With HSE06 hybrid DFT, we obtain for NiWSe₄ (nickel tungsten selenide) (P2/c) a formation enthalpy of -0.15 eV per atom.

With r2SCAN shifted to the HSE06 gap, we obtain for NaLa₂IrO₆ (sodium lanthanum iridium oxide) (P2₁/c) a 589 nm refractive index along an indicatrix axis inclined at 20° to a of 2.14, a RI at 589 nm (54° from the c axis) of 2.62 and a nb(589 nm) of 2.88.

In the lab, unstrained Co2N (Pnnm) shows a volume of 9.52 Å³/atom (diffraction). With mBEEF, we obtain for Co2N (Pnnm) (+1.6% biaxial strain in the (001) plane) a cell volume per atom of 8.9 Å^3/atom.

With r2SCAN meta-GGA, we obtain for Ru2MnGa (P4/mmm) a principal component of the electric field gradient at the ruthenium site of -1.92 ×10²¹ V/m², a ηQ(Ru) of 0.00, a Ru quadrupolar coupling constant CQ (absolute value) of 21.3 MHz, a highest-frequency Ru NQR line of 6.40 MHz, a principal component of the electric field gradient at the manganese site of 0.96 ×10²¹ V/m² and a ηQ(Mn) of 0.00.

With r2SCAN + spin-orbit coupling, we obtain for p-type conduction in BaMgH₄ (barium magnesium hydride) (Cmcm) a thermoelectric power at 300 K and a carrier density of 1e+18 cm⁻³ of 426 μV/K, a thermoelectric power at 300 K and a carrier density of 1e+19 cm⁻³ of 234 μV/K, a thermoelectric power at 300 K and a carrier density of 1e+20 cm⁻³ of 82 μV/K and a thermoelectric power at 300 K and a carrier density of 1e+21 cm⁻³ of 22 μV/K.

With DFT (PBEsol), we obtain for Bi1 Br3 Cl3 Li2 Rb1 (P1) (under biaxial strain of +1% in the (100) plane, other dimensions fixed) a lowest ω_opt(Γ) (< 0 if imaginary) of 36.86 cm-1, an average electronic part of the relative permittivity of 3.125 and an isotropically averaged refractive index n(λ → ∞) of 1.768.

Calculations on a random solid solution of MgCr₁.₅V₀.₅O₄ (Fd3̄m) with r2SCAN+U yield a mean abs. μ_spin in Cr spheres of 2.43 μ_B and a mean abs. μ_spin in V spheres of 1.52 μ_B.

Calculations on Al1 B3 Ga1 N5 (R3m) with r2SCAN meta-GGA yield a lowest ω_opt(Γ) (< 0 if imaginary) of 131.7 cm-1.

With r2SCAN meta-GGA, we obtain for ZrCrB₄ (zirconium chromium boride) (Pbam) a C44 of 219 GPa, a C55 of 218 GPa and a C66 of 257 GPa.

Calculations on Sc3Ni8Rh (R3m) with r2SCAN meta-GGA yield a μ_Rh of 0.45 μ_B.

With MS-B86bl, we obtain for intermetallic Mg₃Zr₄Al (P4/mmm) a cell volume per atom of 21.3 Å^3/atom.

Calculations on UI4Br (P-1) with r2SCAN+rVV10 yield an energy above the convex hull of 11 meV per atom, a cohesive energy (E_coh) of 3.21 eV per atom, a density ρ of 5.44 g/cm³ and a formation energy E_f calculated with spin–orbit coupling (SOC) of -1.014 eV per atom.

Calculations on a (10-10) film of ScRuIn (about 11 Å thick (on the ordered crystal's own axes)) with DFT (PBEsol) yield an a-axis lattice constant of 3.305 Å, a b of 7.564 Å, a nearest-neighbor distance averaged over all atoms of 2.700 Å and a z_max − z_min of the atomic positions of 9.661 Å.

With r2SCAN+rVV10 shifted to the HSE06 gap, we obtain for NaBa4P3O (I4/mcm) a long-wavelength limit of the optical refractive index n∞ of 2.63, an electronic contribution to the dielectric constant of 6.90, a real refractive index (589 nm) of 2.93, a Δn(λ → ∞) of 0.049, a birefringence (λ = 589 nm) of 0.163 and an E_onset (direct absorption, α = 1/μm) of 1.79 eV.

Calculations on Sr₂Rh₄BiAs₃ (strontium rhodium bismuth arsenide) (P4̄m2) with r2SCAN meta-GGA yield a cell volume per atom of 20.0 Å^3/atom.

Calculations on As1 Ba2 Mn2 Ni2 Sb3 (C2) with DFT (PBEsol) yield an As–neighbour distance averaged over the 4 closest atoms of 2.369 Å and a Sb–neighbour distance averaged over the 4 closest atoms of 2.581 Å.

Calculations on NdIr₃B₂ (neodymium iridium boride) (P6/mmm) with r2SCAN meta-GGA yield an interband part of Im ε(ω) at a photon energy of 3 eV of 17 and an interband part of Im ε(ω) at a photon energy of 5 eV of 11.

With r2SCAN+U, we obtain for Al8 Fe3 Mg9 O48 Si12 (P1) a formation enthalpy of -3.08 eV per atom.

Calculations on ZrTiHfS₆ (zirconium titanium hafnium sulfide) (Cm) with r2SCAN+D3(BJ) yield a calculated min. direct gap of 0.737 eV.

Calculations on GdAuAl₄Ge₂ (gadolinium gold aluminum germanide) (R3̄m) with r2SCAN meta-GGA yield a formation enthalpy of -0.51 eV per atom.

With r2SCAN+rVV10 shifted to the HSE06 gap, we obtain for Br3 Cl2 In5 (C2/m) a long-wavelength limit of the optical refractive index n∞ of 2.65, an electronic contribution to the dielectric constant of 7.01, a real refractive index (589 nm) of 2.88, a Δn(λ → ∞) of 0.004, a birefringence (λ = 589 nm) of 0.008 and an E_onset (direct absorption, α = 1/μm) of 1.50 eV.

With r2SCAN meta-GGA, we obtain for Ac1 H1 S1 (P6₃/mmc) a lattice vibrational free energy at 50 K of 76 meV per atom, a lattice vibrational free energy at 100 K of 72 meV per atom, a lattice vibrational free energy at 200 K of 58 meV per atom, a lattice vibrational free energy at 298 K of 35 meV per atom, a lattice vibrational free energy at 600 K of -68 meV per atom and a lattice vibrational free energy at 1000 K of -257 meV per atom.

Calculations on Ir(100) (Fm3̄m)/MgS(100) (Fm3̄m) with r2SCAN+rVV10 yield a shortest interatomic distance across the interface of 2.42 Å and an interfacial dipole shift of 2.34 eV.

With r2SCAN + spin-orbit coupling, we obtain for intermetallic NiRhCu (P2₁/m) a spin magnetization of 0.43 T.